Crystal & Space group & System & Method & Remark & Result & experimental value \\
\hline
NbPd$_{2}$ & - & film, in (010) orientation,, about 10 Å thick & DFT (r2SCAN) & - & work function φ 4.38 eV & - \\
Ru$_{3}$V$_{2}$Zn & P4/mmm & 99Ru Mössbauer resonance & DFT (r2SCAN) & - & mean IS (vs. metallic Ru) -0.08 mm/s & - \\
Sn$_{5}$Te$_{6}$ & C2/m & - & r2SCAN+rVV10 & - & average volume per atom 32.1 Å^3/atom & - \\
Ba2RhAuZn6 & Fm-3m & - & DFT (r2SCAN) & - & calculated band-gap energy (incl. SOC) 0.00 eV & - \\
Al$_{3}$Pd$_{2}$Ti & P4/mmm & - & DFT (r2SCAN) & - & modulus of elasticity in shear 64.9 GPa; tensile modulus 170 GPa; Poisson's ratio (μ) 0.31; mass per unit volume 6.36 g/cc; bulk modulus 149 GPa; universal anisotropic index 1.7 & - \\
TiNbMo2 & Fm-3m & neutral Nb vacancy, 32-atom cell, from the pure elements & SG4 & doubtful: it includes the strain energy of another functional's geometry & formation energy E$_{f}$ 4.27 eV & - \\
Au7Co & Fm-3m & - & DFT (PBEsol) & not the ground state & mean density of states in a window of roughly ±0.2 eV centred on E$_{F}$ 0.822 states/eV per atom; electron spin polarization in an energy window around E$_{F}$ -57.40 %; largest atomic spin magnetic moment 1.818 μ_B & - \\
Ti2WAl & P4/mmm & - & DFT (r2SCAN) & - & average QTAIM charge of Ti 1.10 e; average QTAIM charge of W -1.54 e; average QTAIM charge of Al -0.66 e & - \\
ScNi2RhB & P4/mmm & - & DFT (r2SCAN) & - & logarithmic volume derivative of the magnetic moment 5.60; bulk modulus 187 GPa & - \\
Nb$_{2}$O$_{15}$P$_{4}$ & P2$_{1}$ & V$_{\mathrm{O}}$, site 2a at 0.48 0.77 0.72 & DD-RSH-CAM & further charges may be stable & charge-state transition level (2+/+) referenced to the VBM 4.40 eV; charge-state transition level (2+/+) under the CBM 3.50 eV; charge-state transition level (+/0) referenced to the VBM 6.44 eV; donor ionization energy (+/0) 1.45 eV & - \\
PdTe2 & P-3m1 & -2.25% uniaxial strain along [0001], other dimensions held & DFT (LDA) & - & lowest zone-center optical phonon frequency (negative if imaginary) 86.26 cm-1 & - \\
Ca$_{2}$InSn$_{3}$ & Cmmm & - & DFT (r2SCAN) & - & first-neighbor distance r(Sn–Sn) 3.21 Å; Ca–Sn nearest-neighbor distance 3.26 Å; Ca–In nearest-neighbor distance 3.27 Å & - \\
Ag2CdGeTe3Se & Cm & Sb on Ge's site & r2SCAN+rVV10 with HSE06 band edges & - & 0–0 transition energy for hole capture starting from charge state 0 0.39 eV; reorganisation energy λ for hole capture by a centre of charge 0 0.18 eV; average vibrational quantum for hole capture by a center of charge 0 15 meV; HR factor S, lower limit (h⁺ capture, charge state 0) 11.5; classical barrier ΔE$_{b}$ for non-radiative hole capture in the 0 charge state 0.06 eV & - \\
Sc4AsS4 & I4/m & - & DFT (r2SCAN) & - & dip position in the reflection spectrum 400 nm; dip reflectivity R$_{dip}$ 26 % & - \\
Ge$_{4}$SSe$_{3}$ & Pmn2$_{1}$ & (010) surface, top layer Ge$_{2}$SeS, then Ge$_{2}$Se$_{2}$ & DFT (r2SCAN) & - & specific surface energy 0.22 J m-2 & - \\
F$_{7}$NbSn & P2$_{1}$/m & - & r2SCAN+rVV10 & - & F 2p PDOS per atom integrated over occupied states 5.5; VBM-referenced center of mass of the occupied F 2p partial DOS -3.75 eV & - \\
LaIr2Sn2 & P4/nmm & - & DFT (r2SCAN) & - & mean imaginary part of the interband dielectric function from 800 to 2500 nm 33 & - \\
CaLu2O4 & Pnma & - & r2SCAN shifted to the HSE06 gap & - & refractive index along the a axis at 589 nm 1.95; n (E ∥ b, λ = 589 nm) 1.99; refractive index n$_{c}$ at 589 nm 1.97 & - \\
Ir$_{2}$SiTa & Cmcm & - & DFT (r2SCAN) & - & mean imaginary part of the interband dielectric function from 800 to 2500 nm 20 & - \\
CrMo$_{5}$V$_{4}$ & P4/mmm & - & DFT (r2SCAN) & - & formation energy -0.08 eV per atom & - \\
LaPt$_{4}$Zn$_{6}$ & P$\bar{6}$m2 & - & DFT (r2SCAN) & - & unscreened free-electron (Drude) plasma energy 4.11 eV; minimum principal-axis bare plasma energy ħω_p,min 3.01 eV; ħω of the lowest plasmon 8.36 eV; localised surface plasmon Q factor (−ε$_{1}$/ε$_{2}$) for 633 nm light 0.68; total solar absorptance of an opaque surface 29 %; luminous transmittance of a 10 nm thick film 26 % & - \\
Ba$_{2}$Bi$_{4}$Pd$_{3}$Rh & P$\bar{4}$m2 & - & r2SCAN+rVV10 & - & Bi 6s PDOS per atom integrated over occupied states 1.8; Bi 6s-band center vs. E$_{F}$ (occupied states) -11.22 eV; Bi 6p PDOS per atom integrated over occupied states 3.6; Bi 6p-band center vs. E$_{F}$ (occupied states) -3.02 eV & - \\
BaCd$_{2}$ & Imma & Rb$_{\mathrm{Ba}}$, 1 in 8 & DFT (r2SCAN) & - & substitutional energy 1.06 eV & - \\
BIn$_{2}$OY$_{6}$ & Fm$\bar{3}$m & - & DFT (r2SCAN) & - & calculated VBM–CBM gap 0.00 eV & - \\
CuInLa$_{4}$ & C2/c & - & DFT (r2SCAN) & - & reflectance (λ = 450 nm) 62 %; reflectance (λ = 550 nm) 66 %; reflectance (λ = 633 nm) 65 %; reflectance (λ = 650 nm) 65 % & - \\
amorphous TeO2 & - & interstitial O, mean over sites, Fermi level at the valence band's top, against O2 molecules & hybrid DFT (HSE06) & this method failed its lab check; a learned potential made the glass; the carrier often lies away from the defect & formation energy for q = +1 -0.39 eV & - \\
As$_{3}$HfNa$_{5}$ & P2$_{1}$/c & - & DFT (r2SCAN) & - & average volume per atom 24.3 Å^3/atom & volume = 24.48 Å³/atom (diffraction) \\
CaI$_{6}$KNaSr & R3 & -2% uniaxial strain along [11-20] & HSEsol & - & calculated minimum vertical band gap 4.948 eV & - \\
Ba$_{2}$CaCuF$_{14}$Ga$_{2}$ & C2/c & - & DFT (r2SCAN) & - & root-mean-square displacement of fluorine atoms along a at 298 K 0.116 Å; F rms displacement from equilibrium along b, ⟨u_b²⟩^(1/2), at 298 K 0.113 Å; u$_{rms}$ of F along c at 298 K 0.119 Å & - \\
TiN (100)/CaPtF$_{6}$ (01$\bar{1}$2) junction & - & - & r2SCAN+rVV10 & this method failed a lab check: work of separation & work of separation per unit area 2.57 J m-2 & - \\
Fr5AgCl4 & I4/mmm & - & r2SCAN+rVV10 & - & average Bader volume of Fr 45.9 Å^3; average Bader volume of Ag 48.1 Å^3; average Bader volume of Cl 40.4 Å^3 & - \\
YCu2Sb2O4S2 & I4/mmm & - & r2SCAN+rVV10 & - & interband contribution to ε$_{2}$ at 3 eV 3.7; interband contribution to ε$_{2}$ at 5 eV 5.8 & - \\